Simulation summary

r2SCAN predicts that KAlSi [#129] has a mass per unit volume of 2.09 g cm⁻³, a decomposition energy (negative if stable) of -60 meV/atom, a cohesive energy of 3.19 eV per atom and a density of states at the Fermi level of 0.15 per eV per atom.
r2SCAN+rVV10 gives MgInBr3 [#148] a mass per unit volume of 3.99 g cm⁻³, a decomposition energy (negative if stable) of 63 meV/atom and a cohesive energy of 3.04 eV per atom.
Measurements on CdSeO3 (Pnma) find a volume of 13.43 Å³/atom (298 K, diffraction). PBEsol gives CdSeO3 (cadmium selenite) [#167] a volume of 14.3 A^3/atom.
r2SCAN predicts that murdochite-type PbCu6O8 has a largest local moment of 0.55 μ_B, a volume magnetization μ0M of 0.00 T and a ferromagnetic stabilization energy relative to the lowest competing magnetic order of -79 meV per magnetic atom.
As measured, Pr3InO (Pm-3m) has a volume of 24.73 Å³/atom (120 K, diffraction). PBEsol, at 300 K with vibrations gives Pr3InO [Pm-3m] a PBEsol volume at 300 K including vibrational effects of 24.70 A^3/atom.
r2SCAN+rVV10 predicts that Tl4HgTe3 [#23] has a volume of 32.5 A^3/atom.
r2SCAN, from the optical spectrum predicts that AuSn2 [Pa-3] has a Drude plasma energy ħω_p of 5.66 eV.
PBE predicts that Gd6NiSb2 [#189] has a largest local moment of 7.32 μ_B, a volume magnetization μ0M of 2.17 T, an absolute spin polarisation at the Fermi level of 12 % and a ferromagnetic stabilization energy relative to the lowest competing magnetic order of 25 meV per magnetic atom.
PBE, averaged at 300 K gives KCuZrS3 [#63] an average effective mass of holes of 0.655 m0.
HSE06 gives Ag2WS4 (silver tungsten sulfide) [#121] a theoretical energy band gap of 2.11 eV.
PBEsol gives NaPt3B [#191] an Allen–Dynes logarithmic average frequency of 12.5 meV and a product λ⟨ω²⟩ of EPC constant and mean square phonon frequency of 134 meV².
a calculation of effective masses (r2SCAN on HSE06's structure, without spin-orbit coupling) gives In4GeSiS4 [#11] an energy separation between the VBM and the opposite-spin valence band edge of 0.00 eV and a direction-averaged effective mass of electrons or holes, whichever is heavier (r2SCAN) of 0.37 m0.
In experiments on Si (adamantine, Fd-3m) at ambient pressure, the band gap is 1.12 eV (300 K). GW (G0W0@PBE) predicts that Si (silicon) (pressure: 6 GPa) has a theoretical energy band gap of 0.97 eV.
When LiHS (P42/mmc) is measured, the density is 1.38 g/cm³. r2SCAN+rVV10 predicts that LiHS (lithium hydrogen sulfide) [#40] has a mass per unit volume of 1.44 g cm⁻³, a decomposition energy (negative if stable) of -27 meV/atom and a cohesive energy of 3.21 eV per atom.
HSE06 gives Na2SiB3 [R-3m] a theoretical direct gap Eg^dir of 1.74 eV.
PBE gives CsSrLuCl6 [#163] a mass per unit volume of 2.89 g cm⁻³, a decomposition energy (negative if stable) of -4 meV/atom and a cohesive energy of 4.03 eV per atom.